DFT results

| Compound | Space group | System | Theory | Remark | Result | experiment |
|---|---|---|---|---|---|---|
| Pm-3m ScPt3(100) on P42/nmc HfO2(001) | - | - | r2SCAN+rVV10 | this method failed a lab check: work of separation | interface separation energy 1.97 J m⁻² | - |
| KCeSeS | R3m, #160 | - | r2SCAN+rVV10 shifted to the HSE06 gap | - | ordinary index no at 589 nm (E ⊥ c) 2.13; refractive index nc at 589 nm 2.02 | - |
| AgPtTe4 | P2/m, #10 | - | r2SCAN+rVV10 | - | cell volume per atom 25.9 A^3/atom | - |
| Hg3AsS4Cl | P6_3mc, #186 | r²SCAN-relaxed geometry | G0W0@r2SCAN, plus r2SCAN's shift by spin-orbit coupling | - | calculated electronic band gap 2.61 eV | optical gap 2.41 eV (taken as an indirect gap, at room temperature, from a Tauc plot of absorption, on a single crystal) |